The electron affinity of the hydrogen atom is 73 kJ/mol.

What is the electron affinity of lutetium? It is 23 kJ/mol.